Computed values

Nb5Sb2Te2 in C2/m, (10-1) surface
functional: RPBE
adsorption energy of whole N2 in RPBE: -0.45 eV

scandium metaphosphate in Cc, no. 9, at 300 K
functional: r2SCAN
median speed (heat carriers): 2.6 km/s

La3ONS2 in C2/m, no. 12, Vac_S, site 4i at 0.37 0 0.52
functional: HSE06
remark: further charges may be stable
transition level above valence band (+2/+1): 1.73 eV
transition level below conduction band (+2/+1): 1.20 eV
transition level above valence band (+1/0): 2.64 eV
transition level below conduction band (+1/0): 0.28 eV

CdI2-type titanium dichloride in P-3m1, no. 164
functional: r2SCAN+U+rVV10 and HSE06
static dielectric constant: 4.6

Na5MnI8 in Cmmm, no. 65
functional: r2SCAN+U+rVV10
calculated band gap: 0.11 eV

PbCdOS in P63mc
functional: r2SCAN
hole mass (in the ab plane): 1.1 m_e
hole mass (along c): 2.1 m_e

Sr2NbWN5 in Cmc2_1, no. 36, at 300 K
functional: r2SCAN
frequency below which heat is carried in 100 nm grains (50%): 81 cm-1
frequency below which heat is carried in 100 nm grains (90%): 190 cm-1

Pb5Se4Te in I4/mmm, no. 139
functional: HSE06
electron effective mass: 0.15 electron masses

Hf2ZnSb in P2_1/m, no. 11
functional: r2SCAN
states at the Fermi level: 0.43 per eV per atom

GaAsSb (Sb fraction 0.25)/InAlAs (In fraction 0.875), strained to InP (001)
functional: HSE06+SOC
electron barrier from the first layer into the second: -0.259 eV
hole barrier from the first layer into the second: 0.258 eV
calculated first layer's gap: 0.600 eV
calculated second layer's gap: 0.600 eV

CaY2Cu in P4/mmm, no. 123
functional: r2SCAN
formation energy: -0.04 eV per atom

Sr2MgSe3 in P-3m1, no. 164
functional: HSE06
elastic constant C33: 88.90 GPa
elastic constant C44: 33.89 GPa
Poisson's ratio (Hill average): 0.266
longitudinal speed of sound in a polycrystal: 4.418 km/s
transverse speed of sound in a polycrystal: 2.496 km/s
elastic Debye temperature: 275.3 K

Sc3Si(1 0 0) in P4_2/n, no. 86, Sc termination above Si
functional: r2SCAN
work function: 3.35 eV

ScHf6N in C2/c, no. 15
functional: r2SCAN
states at the Fermi level: 0.69 per eV per atom

Ba2Au4Zn3In in P-4m2, no. 115
functional: r2SCAN
absorption of a small sphere in water (400 to 700 nm): 21 μm²/μm³
absorption of a small sphere in water (700 to 1350 nm): 4.8 μm²/μm³

NbWAl6 in P4/mmm, no. 123
functional: r2SCAN
absorption of a small sphere in water (400 to 700 nm): 5.8 μm²/μm³
absorption of a small sphere in water (700 to 1350 nm): 3.4 μm²/μm³

MoCd4 in Im-3m, no. 229, on the lattice of MoIn4
functional: WC
lowest optical phonon at the zone centre (negative if imaginary): -44.44 cm⁻¹

Np2C3 in I-43d
functional: r2SCAN
states at Fermi level with spin-orbit coupling: 0.47 per eV per atom

Ti2Co3Ni in R-3m, no. 166
functional: r2SCAN
Curie temperature: 928 K
mean field temperature: 1360 K
Curie Weiss temperature: 1360 K
magnon bandwidth: 1160 meV

silver chromium diselenide in P-3m1, no. 164
functional: r2SCAN
magnetic moment: 0.75 μB per atom
observed: AgCrSe2 (hexagonal delafossite-type, polar R3m): saturation moment per atom = 0.7 μB (single crystal, in a saturating field, pulsed-field magnetization)

CsZnPuCl6 in P312, no. 149
functional: r2SCAN+rVV10
distance to the next valence band of its spin: 0.15 eV
distance to the valence top of the other spin: 2.46 eV

TaI2Cl3 in P-1, no. 2, Mo_Ta
functional: r2SCAN+rVV10 with HSE06 band edges
transition level above valence band (+1/0): 0.48 eV
transition level below conduction band (+1/0): 1.96 eV
transition level above valence band (0/-1): 1.56 eV
transition level below conduction band (0/-1): 0.88 eV

In(101) [I4/mmm]/Bi2Te3(0001) [R-3m]
functional: r2SCAN+rVV10
shortest distance across: 3.16 Å

RbBe2CrF8 in R-3, no. 148
functional: r2SCAN+SOC
magnetic anisotropy constant: -0.027 MJ/m³
magnetic anisotropy energy: -0.027 meV per magnetic atom
spin magnetisation: 0.22 T

PbBi2O6 in P-31m, on the lattice of CaBi2O6
functional: HSE06
calculated smallest direct gap: 1.607 eV

Ti2CrNiRh2Al2 in P-4m2
functional: r2SCAN
interband ε2 (0.5 eV): 34
interband ε2 (0.75 eV): 34
interband ε2 (1 eV): 24
interband ε2 (1.25 eV): 22
interband ε2 (1.5 eV): 21
interband ε2 (2 eV): 23

MnSn(PO4)2 in P2_1/m, no. 11
functional: r2SCAN+U
magnetic moment: 0.00 μB per atom

K2PaOsO6 in Fm-3m, no. 225
functional: r2SCAN shifted to the HSE06 gap
refractive index at long wavelengths: 2.32
electronic permittivity: 5.38
refractive index at 589 nm: 2.58
onset of direct absorption at 1 per μm: 2.64 eV
calculated onset above band gap: 0.99 eV
onset of direct absorption at 10 per μm: 2.70 eV

NaFeBr3 in Ama2, no. 40
functional: r2SCAN+U+rVV10
energy above hull: 69 meV/atom
density: 3.51 g/cm³

KCdSb in P4/nmm, no. 129
functional: r2SCAN+SOC
remark: The undoped crystal's own electrons and holes change the coefficient by 10 μV/K or more up to 10²⁰ per cm³ at 300 K, up to 10²⁰ at 600 K and up to 10²⁰ at 900 K, and the second set's often at heavier doping and lower temperature too. Those values, of which some even have their sign reversed, hang on the gap, and on giving electrons and holes the same relaxation time. r2SCAN usually makes a gap too narrow. HSE06 gives these bands a gap of 0.14 eV
undoped Seebeck coefficient (a, 300 K): -38 μV/K
undoped Seebeck coefficient (a, 600 K): -38 μV/K
undoped Seebeck coefficient (a, 900 K): -32 μV/K

ZrNb3Fe8 in R3m, no. 160
functional: r2SCAN
site moments (Zr): -0.55 μB

Gd3GaO6 in Cmc21
functional: r2SCAN and HSE06
remark: signs depend on the cell's orientation
piezoelectric stress coefficient (e15): 0.30 C/m²
piezoelectric stress coefficient (e24): 0.17 C/m²
piezoelectric stress coefficient (e31): -0.08 C/m²
piezoelectric stress coefficient (e32): -0.23 C/m²
piezoelectric stress coefficient (e33): 0.19 C/m²